Simulation summary

Q: What does hybrid DFT (HSE06) give for NaTiON (Pmmn)?
A: The theoretical bandgap is 2.05 eV.

Task: estimate the DFT-PBE result for TaWN2 (P3m1).
Answer: theoretical bandgap 0.00 eV

Q: What does hybrid DFT (HSE06) give for CsMgF3 (R-3m)?
A: The theoretical bandgap is 9.12 eV.

Q: What does DFT-PBEsol give for rhombohedral CdZnSe2 (R3m)?
A: The theoretical bandgap is 0.62 eV.
In experiments on CdZnSe2 (alloy, F-43m), the band gap is 2.1 eV (experimental value quoted from Adachi's 2009 compilation).

Task: estimate the hybrid DFT (HSE06) result for orthorhombic Sr2SnS4 (Ama2).
Answer: theoretical bandgap 3.61 eV

Task: estimate the B3LYP result for InAlP2 (P3m1) (-3% biaxial strain in the (0001) plane).
Answer: theoretical bandgap 2.43 eV
As measured, Al0.5In0.5P (alloy, F-43m) has a smallest direct gap of 2.69 eV (film, 5 K).

Task: estimate the PW91 result for rock-salt MgS (Fm-3m) (-1.5% uniaxial strain along [110]).
Answer: theoretical bandgap 2.76 eV

Task: estimate the hybrid DFT (HSE06) result for trigonal Cu2ScGaO4 (P-31m).
Answer: theoretical bandgap 2.86 eV